Simulation summary

trigonal In4SiP (P-3m1, #164) by DFT (PBEsol) -> density 6.11 g/cm³, states at Fermi level 0.33 per eV per atom
rhombohedral Cd3ZnSeTe3 (R3m, #160), phosphorus-on-tellurium substitution (P_{Te}) (next to 1 Cd and 3 Zn), 1 in every 12 substituted by DFT (r2SCAN) -> lattice constant a 4.420 Å, lattice constant c 44.22 Å, mean distance from the doped site to its 4 nearest neighbours 2.404 Å, change in volume per atom -2.379 %
trigonal CdHgTe2 (P3m1, #156) by DFT (PBEsol) -> elastic constant C44 11.27 GPa, Poisson's ratio (Hill average) 0.354, longitudinal speed of sound in a polycrystal 2.942 km/s, transverse speed of sound in a polycrystal 1.399 km/s, elastic Debye temperature 143.9 K
chloromagnesite (magnesium chloride), nanosheet, 2 monolayers by PBE+D3(BJ) -> cleavage energy 0.21 J/m2
tetragonal Ba2ZrSnO6 (P4/mmm, #123), +2.4% isotropic strain within the (001) plane by DFT (PBEsol) -> lowest optical phonon at the zone centre (negative if imaginary) 71.77 cm⁻¹, mean electronic relative permittivity 4.812, long-wavelength refractive index (mean over directions) 2.194, birefringence (extraordinary less ordinary index) 0.007
antifluorite sodium oxide, 15 GPa by mBJ -> theoretical smallest direct gap 6.215 eV
trigonal Li4Tc8H3 (P-3m1, #164) by a learned potential, on a structure that the potential relaxed and DFT didn't -> volume by a learned potential, on a structure that it relaxed and DFT didn't 11.67 Å³ per atom, formation energy by a learned potential, on a structure that it relaxed and DFT didn't -0.121 eV per atom, energy above rivals by a learned potential, on a structure that it relaxed and DFT didn't 70 meV per atom
AgAlO2 (P63/mmc) by DFT (r2SCAN) -> volume 11.0 Å³/atom [expt.: volume 11.09 Å³/atom (diffraction)]